compound	space group	case	experiment	theory	volume [Å³/atom]
monoclinic Cl	P2₁/c, monoclinic	-	Cl (Cmce): volume = 27.53 Å³/atom (22 K, diffraction)	LDA	22.9
tetragonal Ge1 Te5 Zn4	I4̄, tetragonal	-	-	r2SCAN+rVV10	29.9
Cd4HgSe2Te3	R3m	at 1 GPa	-	PBEsol	31.2
tetragonal In1 Nb1 Ru1 Sc1	P4mm, tetragonal	-	-	r2SCAN	18.7
cubic As1 Cu3 S4	P4̄3m, cubic	ε_[110] = +1%, uniaxial	unstrained As1 Cu3 S4 (Pmn21): volume = 18.46 Å³/atom (diffraction)	PBEsol	17.9
tetragonal Br6 K2 Si1	I4/m, tetragonal	-	-	HSE06	31.5
monoclinic Gd1 Li1 Mg5 O12 Sr5	P2₁, monoclinic	-	-	r2SCAN	13.0
stibnite-type Bi₂S₃	-	-	volume = 25.11 Å³/atom (diffraction)	r2SCAN+D3(BJ)	25.0
monoclinic F5 Ga1 Pb1	C2/c, monoclinic	-	-	SOGGA	15.9
trigonal Ba1 Cu1 O6 Te1	P312, trigonal	-	-	r2SCAN	14.7
tetragonal N4 Na2 P1 Ta1	I4̄, tetragonal	-	-	r2SCAN	13.5
tetragonal Au1 Nb1 Ti1	P4/nmm, tetragonal	pressure: 8 GPa	-	PBEsol	16.1
tetragonal F8 K1 Np1 Rb2	I4̄m2, tetragonal	-	-	r2SCAN+U	18.4
tetragonal Cd1 Se2 Zn1	I4̄2d, tetragonal	-	-	r2SCAN+rVV10	25.2
orthorhombic Rh6 Ta1 Ti5	Immm, orthorhombic	-	-	r2SCAN	14.8
delafossite CuAlO2	R-3m	+3% uniaxial strain along [1-100]	unstrained CuAlO2 (R-3m): volume = 10.04 Å³/atom (diffraction)	PET-OMAD-S+D3(BJ) (machine-learned potential)	9.9
orthorhombic Al2 Ni1 Y1	Cmcm, orthorhombic	-	-	revTPSS	17.4
Li(H2SeO3)(HSeO3)	Pc	-	volume = 10.82 Å³/atom (diffraction)	r2SCANh	10.7
triclinic P2 Ta1	P1̄, triclinic	-	-	r2SCAN	15.9
rhombohedral Al2 Ga5 P3 Sb4	R3m, rhombohedral	pressure: 3 GPa	-	PBEsol	23.8
tetragonal Cd2 Cu1 Ga1 Te4	I4̄2m, tetragonal	-	-	HSE06	31.4
cubic Ge1 P2	Pa3̄, cubic	-	-	rSCAN	17.6
orthorhombic O3 Si1 Zn1	Pbca, orthorhombic	-	volume = 10.91 Å³/atom (diffraction)	r2SCAN	11.1
rhombohedral Ba4 Ca1 Se5	R3̄m, rhombohedral	-	-	HSE06	34.3
Ca4PS2	Cmcm	-	-	r2SCAN+rVV10	25.0
RhGeTe4	Cmc21	-	-	r2SCAN+rVV10	28.3
Ca3Ga2As4	C2/c	-	-	r2SCAN	24.3
La2H2Te2SeS	Pm	-	-	WC	25.7
monoclinic Cu2 Hf3 Se8 Tl2	C2/m, monoclinic	-	-	r2SCAN+rVV10	24.0
triclinic C₁₀H₁₅CuN₃O₄	P1̄, triclinic	-	-	r2SCAN+rVV10	8.9
monoclinic K1 Na1 Se3 Zr1	C2/c, monoclinic	-	-	r2SCAN+rVV10	29.2
BaCu2O3	Cmmm	-	-	r2SCAN	14.9